DFT results

crystal, space group, case, theory, remark, highest optical phonon frequency at Γ [cm-1], experiment
ScAsSSe3, "P1, triclinic", -, r²SCAN, without LO-TO splitting, 427, -
Cs2AgGaCl6, "Fm-3m, cubic", -, PBEsol, without LO-TO splitting, 276, -
Pb3Hf2SnO9, "P3m1, trigonal", -, PBEsol, without LO-TO splitting, 793, -
Ba2LaBiO6, "C2/m, monoclinic", -, r²SCAN, has imaginary modes; without LO-TO splitting, 646, -
Sn2OH2, "C2/m, monoclinic", on the lattice of Sn2OF2, rVV10, without LO-TO splitting, 1212, -
BaMgB2O5, C2, -0.5% biaxial strain in the (100) plane, PBEsol, without LO-TO splitting, 1360, -
ordered In0.75Al1.25O3, "Ia-3d, cubic", -, r²SCAN, without LO-TO splitting, 900, -
La3ReO8, "Cmcm, orthorhombic", -, r²SCAN, has imaginary modes; without LO-TO splitting, 841, -
LaPdGe2Si, "I4mm, tetragonal", -1% biaxial strain in the (100) plane, PBEsol, without LO-TO splitting, 353, -
MnAlSn, "P4/nmm, tetragonal", -, PET-OMat-S (machine-learned potential), without LO-TO splitting, 285, -
Pt3Al, "Fm-3m, cubic", on the lattice of Cu3Al, EAM (force field), without LO-TO splitting, 293, -
NaCaSiO3(OH), P21, -, r²SCAN, without LO-TO splitting, 2546, -
Hf5Sb4, I4/m, -, PET-OMAD-S (machine-learned potential), without LO-TO splitting, 180, -
Ta2Sn2S7Se, "P3m1, trigonal", -, rVV10, without LO-TO splitting, 355, -
Hf, "P63/mmc, hexagonal", -, r²SCAN, without LO-TO splitting, 111, -
rock-salt InN, "Fm-3m, cubic", -, r²SCAN, without LO-TO splitting, 283, "InN (F-43m): highest zone-centre phonon = 457 cm⁻¹ (film, Raman scattering)"
rhombohedral LaAlO3, -, -1.6% uniaxial strain along [0001], r²SCAN, without LO-TO splitting, 777, -
Ag3AuS2, "I4132, cubic", -, r²SCAN, without LO-TO splitting, 306, -
RuCo2PtAl4, "R-3m, rhombohedral", -, r²SCAN, without LO-TO splitting, 354, -
Ba2AgAs, "Fm-3m, cubic", -, r2SCAN+rVV10, without LO-TO splitting, 102, -
Zr2Ir, "I4/mmm, tetragonal", -, r²SCAN, without LO-TO splitting, 236, -
InTaF6, "R-3m, rhombohedral", -, r²SCAN, without LO-TO splitting, 684, -
Ca2Mg6Y, "P6/mmm, hexagonal", -, PET-OMat-S (machine-learned potential), without LO-TO splitting, 231, -
ordered Sn0.5Si0.125Ge0.375, "Cm, monoclinic", -0.5% uniaxial strain along [001], r²SCAN, without LO-TO splitting, 357, -